DFT results

## TcSi (space group P2_13, #198)
PBEsol results
wavenumber of the lowest-lying optical phonon at the Brillouin zone centre (negative if imaginary): 163.9 cm^-1
mean linear thermal expansivity at room temperature: 6.334 ×10⁻⁶ K⁻¹
mean Gruneisen parameter ⟨γ⟩ (300 K): 1.692
Cp (300 K): 44.70 J/(mol K)
entropy at 298.15 K: 46.94 J/(mol K)

## K2Li2TeS (space group Imma)
PBEsol results
mean electronic dielectric constant ε∞: 4.195
mean linear thermal expansivity at room temperature: 32.35 ×10⁻⁶ K⁻¹
mean Gruneisen parameter ⟨γ⟩ (300 K): 1.404
Cp (300 K): 144.12 J/(mol K)
entropy at 298.15 K: 208.26 J/(mol K)
directionally averaged long-wavelength refractive index: 2.048

## ordered Ba0.5Sr0.5Te (space group P4/mmm, #123)
PBEsol results
mean linear thermal expansivity at room temperature: 15.22 ×10⁻⁶ K⁻¹
mean Gruneisen parameter ⟨γ⟩ (300 K): 1.477
Cp (300 K): 50.10 J/(mol K)
entropy at 298.15 K: 96.80 J/(mol K)

## half-Heusler HfNiSi
PET-OMAD-S (machine-learned potential) results
wavenumber of the lowest-lying optical phonon at the Brillouin zone centre (negative if imaginary): 241.7 cm^-1
mean linear thermal expansivity at room temperature: 7.147 ×10⁻⁶ K⁻¹
mean Gruneisen parameter ⟨γ⟩ (300 K): 1.426
Cp (300 K): 68.01 J/(mol K)
entropy at 298.15 K: 81.69 J/(mol K)

## bcc barium (Ba)
PBEsol results
mean linear thermal expansivity at room temperature: 18.65 ×10⁻⁶ K⁻¹
mean Gruneisen parameter ⟨γ⟩ (300 K): 0.707
Cp (300 K): 26.02 J/(mol K)
entropy at 298.15 K: 62.49 J/(mol K)
measured: linear thermal expansion coefficient = 20.6 10⁻⁶/K (298 K, CRC Handbook value), Grüneisen parameter = 0.86 (bcc), heat capacity = 28.2 J/(mol K) (298 K), standard entropy = 62.8 J/(mol K) (bcc, 298 K)

## RbKZrO3 (space group C2/m, #12)
a learned potential, harmonic, on a structure that the potential relaxed and DFT didn't results
first phononic band gap edge ratio from a machine-learned interatomic potential (upper/lower, 1 when there is no gap): 1
EZP (ML potential): 51.2 meV per atom
vibrational contribution to the entropy at T = 298 K (ML potential): 150.0 J/(mol K)

## TaMoN (space group P4/nmm, #129)
PBEsol results
wavenumber of the lowest-lying optical phonon at the Brillouin zone centre (negative if imaginary): 111.4 cm^-1
mean linear thermal expansivity at room temperature: 5.010 ×10⁻⁶ K⁻¹
mean Gruneisen parameter ⟨γ⟩ (300 K): 1.768
Cp (300 K): 61.83 J/(mol K)
entropy at 298.15 K: 67.80 J/(mol K)

## gamma-titanium aluminide (TiAl) (space group P4/mmm, #123)
PBEsol, quasi-harmonic to first order, at constant pressure results
isobaric heat capacity Cp at room temperature (PBEsol): 46.2 J/(mol K)

## Ga2AlSb3 (space group I-4m2)
PBEsol results
wavenumber of the lowest-lying optical phonon at the Brillouin zone centre (negative if imaginary): 49.31 cm^-1
mean linear thermal expansivity at room temperature: 5.690 ×10⁻⁶ K⁻¹
mean Gruneisen parameter ⟨γ⟩ (300 K): 0.663
Cp (300 K): 141.24 J/(mol K)
entropy at 298.15 K: 221.82 J/(mol K)

## Na5Lu6AuS12 (space group C2, #5)
r2SCAN, harmonic results
upper-to-lower edge frequency ratio of the lowest phonon band gap (r2SCAN, 1 if no gap): 1.17
E_ZPE (r2SCAN): 33.3 meV per atom
harmonic vibrational entropy at 298 K from r2SCAN: 792 J/(mol K)

## TaMoSn (space group Pnma, #62), element: Sn
a learned potential, harmonic, at constant volume, on a structure that the potential relaxed and DFT didn't results
harmonic vibrational heat capacity at T = 298 K using a machine-learning force field (MLFF): 71.7 J/(mol K)

## CuAu-ordered In0.5Ga0.5Sb (space group P-4m2, #115)
PET-OMAD-S (machine-learned potential) results
wavenumber of the lowest-lying optical phonon at the Brillouin zone centre (negative if imaginary): 44.25 cm^-1
mean linear thermal expansivity at room temperature: 2.070 ×10⁻⁶ K⁻¹
mean Gruneisen parameter ⟨γ⟩ (300 K): 0.210
Cp (300 K): 48.10 J/(mol K)
entropy at 298.15 K: 84.20 J/(mol K)